Calculations on holes in trigonal Ba<sub>3</sub>SrTa<sub>2</sub>O<sub>9</sub> (P-3m1) with r²SCAN + spin-orbit coupling yield a Seebeck coefficient at 600 K and a carrier concentration of 1e+18 cm⁻³ of 828 μV/K, a Seebeck coefficient at 600 K and a carrier concentration of 1e+19 cm⁻³ of 629 μV/K, a Seebeck coefficient at 600 K and a carrier concentration of 1e+20 cm⁻³ of 431 μV/K and a Seebeck coefficient at 600 K and a carrier concentration of 1e+21 cm⁻³ of 233 μV/K.
Calculations on orthorhombic Ca<sub>2</sub>WAl (Pmma) with r²SCAN yield an enthalpy of formation of -0.10 eV atom⁻¹.
With r²SCAN, we obtain for tetragonal Ca<sub>2</sub>MgNi<sub>3</sub>Ge<sub>4</sub> (P-4m2) a mean Bader basin volume V<sub>Bader</sub> of Ca of 13.4 Å^3, a mean Bader basin volume V<sub>Bader</sub> of Mg of 6.0 Å^3, a mean Bader basin volume V<sub>Bader</sub> of Ni of 16.6 Å^3 and a mean Bader basin volume V<sub>Bader</sub> of Ge of 22.5 Å^3.
With r²SCAN, we obtain for tetragonal Sc<sub>4</sub>AsSe<sub>4</sub> (I4/m) a Sc 3d partial density of states at the Fermi level per eV per Sc atom of 0.59, an As 4s partial density of states at the Fermi level per eV per As atom of 0.001, an As 4p partial density of states at the Fermi level per eV per As atom of 0.064 and a Se 4p partial density of states at the Fermi level per eV per Se atom of 0.046.
With r²SCAN, we obtain for a substitutional B atom paired with a substitutional B atom (B<sub>Si</sub>–B<sub>Si</sub>) in diamond cubic silicon a (0/2-) thermodynamic transition level above the valence band edge of 0.10 eV.
Calculations on rhombohedral Rb<sub>2</sub>Ba(SeO<sub>3</sub>)<sub>2</sub> (R-3m) with r²SCAN+rVV10 yield an atomic volume of 26.8 Å³/atom.
With revPBE, we obtain for aragonite calcium carbonate a lattice parameter a of 5.944 Å, a b of 5.060 Å and a cell parameter along the c axis of 8.111 Å. Measurements on it find a = 4.95 Å (oP20, on the paper's own axes).
Calculations on vacancy-ordered double perovskite rubidium hexachlorostannate (Fm-3m) ([001] axis strained by +2%, remaining dimensions unchanged) with GW (G₀W₀@HSE06) yield a theoretical smallest valence-to-conduction band gap at the same k-point of 5.675 eV. Measurements on unstrained Rb2SnCl6 (Fm-3m) find an optical gap of 4.42 eV (powder, diffuse reflectance).
Calculations on cubic Y<sub>4</sub>MgIr (F-43m) with r²SCAN yield a closest Y–Ir contact distance of 2.82 Å, a shortest Mg–Mg bond length of 3.07 Å and a closest Y–Mg contact distance of 3.35 Å.
With GGA-PBEsol, we obtain for FePbF6 (R-3) a density of 4.205 g/cc, a ⟨d<sub>NN</sub>⟩ of 1.916 Å, a lattice parameter a of 5.950 Å, a cell parameter along the c axis of 14.57 Å and a mean bond length between the Fe site and its 6 nearest neighbours of 1.853 Å.
Calculations on triclinic C<sub>14</sub>H<sub>4</sub>S<sub>12</sub> (P-1) with r²SCAN+rVV10 yield a B/G ratio of 1.75, a longitudinal sound velocity of 3.59 km/s, a shear wave velocity of 2.05 km/s, a mean sound velocity v<sub>m</sub> of 2.27 km/s, a θ<sub>D</sub> of 274 K and an amorphous limit of the lattice thermal conductivity of 0.70 W/m-K.
Calculations on monoclinic Mg<sub>2</sub>RhIr (Cm) with r²SCAN yield an interband contribution to ε<sub>2</sub> at 3 eV of 14 and an interband contribution to ε<sub>2</sub> at 5 eV of 7.0.